Computed values

AlSe in C2/m, sheet, 1 layer; PBEsol+D3(BJ); surface ionization energy: 5.00 eV
Cs2RbAu3As2 in R-3m, rhombohedral; r2SCAN+rVV10; average volume per atom: 31.8 Å^3/atom
YPtAs in F-43m, cubic; PET-OMAD-S (machine-learned potential) (remark: without LO-TO splitting); highest-frequency Γ mode without LO–TO splitting: 196 1/cm
Mn2CrSbO6 in R3, rhombohedral; r2SCAN+rVV10; E_form: -2.02 eV per atom
BaCd3In2 in P6/mmm, wavelength: 633, thickness: 10; GGA-PBE; smallest principal plasma frequency ħω_p: 4.62 eV; reflectance (633 nm): 71 %; localized surface plasmon resonance quality factor −ε_1/ε_2 at 633 nm: 0.86; lightness index L*: 88; a* (CIE 1976 L*a*b*): 0.00; CIELAB yellow-blue coordinate b*: 1
Y3Pt2P2 in R-3m; r2SCAN+rVV10; E_form: -1.28 eV per atom
LaBi2S4Br in C2/m; HSE; calculated direct gap E_g^dir: 2.09 eV
TiVPdSb3 in R3c, rhombohedral; r²SCAN; average volume per atom: 21.6 Å^3/atom
TlVO2(SeO3) in Pna21, orthorhombic; r²SCAN; decomposition energy (negative if stable): -17 meV per atom
TiICl2 in P-1, triclinic; r2SCAN+U; calculated direct gap E_g^dir: 1.82 eV
MgGa2Br4 in Fd-3m; GGA-PBE; density ρ: 3.40 g/cm^3; decomposition energy (negative if stable): 72 meV per atom; cohesive energy: 2.67 eV per atom
rock-salt SnAs; GGA-PBEsol; near-Fermi-level density of states (DOS, window half-width ≈ 0.2 eV): 0.319 states/eV per atom; Fermi velocity averaged over the Fermi surface: 14.83 10⁵ m/s; ħω_p (directional average): 8.916 eV; ρ × λ (directional average): 9.248 10⁻¹⁶ Ω m²
delta-HfN, at 1.5 gigapascals; GGA-PBEsol; average volume per atom: 11.3 Å^3/atom [experimental value: HfN (Fm-3m) at ambient pressure: volume = 11.53 Å³/atom (diffraction)]
NbOsSn in F-43m; PBEsol, Reuss's bound at 300 K; PBEsol-calculated K_Reuss at room temperature: 178 GPa
AgZr2S3Cl3 in P31m; r2SCAN+rVV10; magnetization M: 0.00 μB per atom
Ti2PtAl in I4/mmm; PET-OMat-S (machine-learned potential); lowest q = 0 optical phonon frequency ν_opt (minus sign if imaginary): 123.4 1/cm
Cs3Fe2Cl7F2 in Cm, monoclinic; r2SCAN+U+rVV10; calculated direct gap E_g^dir: 2.34 eV
AgSbCl in P-3m1, trigonal, compare: mixture; LDA against the same mixture; E(compound) − E(competing-phase mixture) in DFT-LDA: 148 meV per atom
CdIn2Se4 in P-42m, tetragonal; GGA-PBEsol; average volume per atom: 28.1 Å^3/atom
CrZnAl2 in I4/mmm, tetragonal, non-spin-polarized; r²SCAN; bulk modulus K: 141 GPa
antiperovskite Mn3HgN in Pm-3m, cubic; r²SCAN; density ρ: 9.14 g/cm^3; decomposition energy (negative if stable): -28 meV per atom; cohesive energy: 3.32 eV per atom; electronic density of states at the Fermi level N(E_F): 0.52 per eV per atom
AlVC2 in P63mc, hexagonal; revPBE (remark: doubtful: it includes the strain energy of another functional's geometry); E_form: 0.08 eV per atom
rock-salt RbI in Fm-3m, cubic; GGA-PBEsol; unit-cell parameter a: 7.292 Å; density ρ: 3.638 g/cm^3; average distance from each atom to its closest neighbor: 3.646 Å; mean bond length at the I site for 6-fold coordination: 3.646 Å [experimental value: a = 7.33 Å (rock salt, 298 K), density = 3.55 g/cm³ (cubic, 298 K)]
CdSe in P63/mmc, hexagonal; MACE-MPA-0 (machine-learned potential); E_form: -0.45 eV per atom [experimental value: CdSe (P63mc): formation enthalpy = -136 kJ/mol, or -0.7048 eV/atom]
K3VO4 in P213; r²SCAN; E_form: -2.37 eV per atom
Pd; GGA-PBEsol; average volume per atom: 14.6 Å^3/atom [experimental value: volume = 14.75 Å³/atom (diffraction)]
SrCdSiS4 in Ama2; r²SCAN; average volume per atom: 24.2 Å^3/atom
Rb2MnPdCl6 in P4/mmm, tetragonal; r2SCAN+U; E_form: -1.61 eV per atom
RbLuO2 in R-3m, rhombohedral; r2SCAN+rVV10; E_form: -3.02 eV per atom
covellite CuS; r2SCAN+rVV10; magnetization M: 0.00 μB per atom
TlAgSe in Pnma; HSE; bulk modulus K at the HSE06 level: 39 GPa; shear modulus (HSE06): 13 GPa; Young's modulus E from the HSE06 hybrid functional: 34 GPa
Mg2MnPI3 in Pmm2, orthorhombic; r²SCAN; decomposition energy (negative if stable): 44 meV per atom